Computed values

Q: What does DFT-r2SCAN give for Ca2Cd3Se4Te [Cm, #8] (+0.75% strain applied along the [100] axis)?
A: The lowest Γ-point phonon frequency excluding acoustic modes (imaginary reported as negative) is 29.54 cm⁻¹.

Task: estimate the DFT-HSE06 result for Li4BiFeTe2O12 [P1, #1].
Answer: calculated energy band gap 2.39 eV

Task: estimate the r²SCAN+rVV10 result for LaCo2As2 [Fmmm, #69].
Answer: mean atomic volume 17.0 Å³/atom
When LaCo2As2 (I4/mmm) is measured, the volume is 17.21 Å³/atom (298 K, diffraction).

Task: estimate the DFT-r2SCAN result for the 99Ru Mössbauer effect in MoFeRuZn [F-43m, #216].
Answer: isomeric shift of ruthenium referred to Ru metal -0.10 mm/s, eQV_zz(Ru) 0.07 mm/s, Vzz(Ru) 0.86 ×10²¹ V/m² and EFG asymmetry parameter η at the Ru site 0.00

Task: estimate the r²SCAN+rVV10 shifted to the HSE06 gap result for Rb2EuI4 [Pbam, #55].
Answer: energy at which direct absorption first reaches 1 per micrometre 3.56 eV, calculated onset–gap separation (E_onset − E_gap) 0.13 eV, energy at which direct absorption first reaches 10 per micrometre 7.00 eV, 589 nm absorption coefficient due to k-conserving transitions 0.00 per μm and ideal PCE at 0.5 μm absorber thickness (direct transitions only) 1.1 %

Q: What does r²SCAN+SOC give for UAsTe [P4/nmm, #129]?
A: The magnetic moment is 0.77 Bohr magnetons per atom.
Experiment gives UAsTe (I4/mmm) a saturation moment per atom of 0.43 μB (magnetization).

Task: estimate the DFT-HSE06 result for Cd2Ge7O16 [P-4b2, #117].
Answer: calculated minimum direct energy gap 4.36 eV and calculated SOC-corrected band gap 4.30 eV

Task: estimate the DFT-r2SCAN result for Hf4In2BN [P-3m1, #164].
Answer: electronic DOS at the Fermi energy 0.34 per eV per atom

Q: What does r²SCAN+rVV10 give for AgTeSeBr [P21/c]?
A: The average partial charge on silver by Bader partitioning is 0.36 e, the average partial charge on tellurium by Bader partitioning is 0.50 e, the average partial charge on selenium by Bader partitioning is -0.33 e and the average partial charge on bromine by Bader partitioning is -0.53 e.

Task: estimate the DFT-PBEsol result for alpha-Li3N.
Answer: mean atomic volume 10.8 Å³/atom
Experiment gives it a volume of 11.36 Å³/atom (diffraction).

Q: What does DFT-r2SCAN give for Pd3PtAs8 [R-3, #148]?
A: The density of states at the Fermi level with spin-orbit coupling is 0.08 per eV per atom.

Q: What does r²SCAN+rVV10 give for W5Si3-type W5Si3(101) with a Pd(001) overlayer (remark: this method failed its lab check)?
A: The work of separation is 4.44 J m-2, the work of adhesion (lesser of the work of separation and twice the metal surface energy) is 4.20 J m-2 and the wetting angle is 0 degrees.

Q: What does DFT-HSE06 give for ordered Ta0.625Nb0.375N [Amm2, #38]?
A: The calculated energy band gap is 0.00 eV.

Task: estimate the r²SCAN with HSE06 band edges result for F_{O} in CaP4O11 [Cmce, #64] (8f site at (0, 0.13, 0.4), most favorable growth conditions for the defect).
Answer: E_form at the VBM (q = +1) -2.70 eV, E_form at the VBM (q = 0) 1.94 eV and E_form at the VBM (q = -1) 5.78 eV

Task: estimate the r²SCAN+U+rVV10 result for RbNiAsCl6 [P312].
Answer: effective density of states for holes at T = 300 K 9.6e+20 cm⁻³, E(VB) − E(VB−1) in the spin channel of the valence-band maximum 0.58 eV and depth of the opposite-spin valence-band top below the VBM 0.07 eV

Task: estimate the r²SCAN+rVV10 result for NaInTe [Cmcm].
Answer: occupied Te 5p band centre relative to the VBM -2.98 eV

Task: estimate the r²SCAN+rVV10 with HSE06 band edges result for an I41md NbAs(001)/R3c LiTaO3(11-20) Schottky contact (remark: this method failed a lab check: a barrier's change between two metals on one substrate).
Answer: Schottky barrier height for electrons 1.04 eV and Schottky barrier height for holes 4.20 eV

Q: What does DFT-r2SCAN give for ordered Ba1.5Sr0.5NF [Cm, #8]?
A: The average on-site force constant of Ba is 85 N/m, the average on-site force constant of Sr is 93 N/m, the average on-site force constant of N is 70 N/m and the average on-site force constant of F is 29 N/m.

Task: estimate the r²SCAN+D4 result for nitronium nitrate (N2O5) [P63/mmc].
Answer: calculated smallest valence-to-conduction band gap at the same k-point 1.584 eV

Q: What does r²SCAN+rVV10 give for Cs6CdO4 [P63mc, #186]?
A: The E_above_hull is 2 meV atom⁻¹, the cohesive energy of the solid is 2.83 eV atom⁻¹ and the volumetric mass density is 5.75 g/cm3.

Q: What does DFT-r2SCAN give for Ti3Ge [I-4, #82]?
A: The average volume of titanium atoms by Bader partitioning is 14.2 Å3 and the average volume of germanium atoms by Bader partitioning is 24.5 Å3.

Task: estimate the PBEsol against the same mixture relaxed again result for Ti11B24As [R-3m] (compare: mixture).
Answer: energy above the competing phase assemblage at the GGA-PBEsol level 122 meV atom⁻¹

Q: What does DFT-PBEsol give for HfTiCSi [Pm] (+2% biaxial strain in the (100) plane)?
A: The density of electronic states g(E) within roughly 0.2 eV on either side of the Fermi level is 0.401 states/eV per atom, the strain energy is 10.68 meV atom⁻¹ and the direction-averaged in-plane stress σip (positive for tension) is 6.044 GPa.

Q: What does r²SCAN+rVV10 give for a P63/mmc WSe2(0001)/Imma MgB7(011) junction?
A: The work of separation is 0.61 J m-2, the shortest nearest-neighbour distance across the interface is 2.27 Å and the interface dipole potential step ΔV is -0.64 eV.

Q: What does DFT-r2SCAN give for NbFeSn2 [I4mm]?
A: The 4d orbital population per Nb atom (occupied states) is 4.4, the niobium 4d band centre (filled states only, Fermi level at zero) is -2.39 eV, the 3d orbital population per Fe atom (occupied states) is 6.8, the iron 3d band centre (filled states only, Fermi level at zero) is -2.49 eV, the 5s orbital population per Sn atom (occupied states) is 1.4 and the tin 5s band centre (filled states only, Fermi level at zero) is -8.02 eV.

Task: estimate the DFT-r2SCAN result for BaPd6As4 [P-6m2, #187].
Answer: hyperbolic bandwidth 0.00 eV and avg. Im ε_inter for λ from 800 to 2500 nm 39

Task: estimate the r²SCAN+rVV10 result for C2H2N8O3Pb [C2/c, #15].
Answer: 44 component of the elastic stiffness tensor in Voigt notation 9.3 GPa, 55 component of the elastic stiffness tensor in Voigt notation 48.8 GPa, 66 component of the elastic stiffness tensor in Voigt notation 13.4 GPa, 15 component of the elastic stiffness tensor in Voigt notation 0.5 GPa, 25 component of the elastic stiffness tensor in Voigt notation 5.0 GPa and 35 component of the elastic stiffness tensor in Voigt notation -2.0 GPa

Task: estimate the DFT-r2SCAN result for CeZr2N4 [R-3m, #166].
Answer: m* of holes parallel to the (001) plane 0.73 m₀ and hole mass parallel to the c-axis 0.84 m₀

Task: estimate the DFT-r2SCAN result for Ca2PdN [Cmcm, #63].
Answer: PDOS(EF) of calcium 3d orbitals per eV per atom of Ca 0.065, PDOS(EF) of palladium 4d orbitals per eV per atom of Pd 0.24 and PDOS(EF) of nitrogen 2p orbitals per eV per atom of N 0.094

Q: What does DFT-r2SCAN give for TiMoAuAl [Pmmm, #47]?
A: The shear modulus μ is 73.9 GPa, the Young's modulus E is 195 GPa, the Poisson's ratio ν is 0.32, the volumetric mass density is 9.81 g/cm3, the bulk modulus under hydrostatic loading is 179 GPa and the universal anisotropy is 0.89.

Q: What does r²SCAN with HSE06 band edges give for Sb_{Ge} in BaAl2Ge2O8 feldspar (on the 8f position with (x, y, z) = (0.08, 0.37, 0.52))?
A: The (+1/0) CTL above the VBM is 3.73 eV, the (+1/0) CTL below the CBM is 2.20 eV, the (0/-1) CTL above the VBM is 4.12 eV and the (0/-1) CTL below the CBM is 1.81 eV.

Q: What does r²SCAN+rVV10 give for Cs2SiOS2 [P-1]?
A: The electron effective mass m* is 0.45 m₀.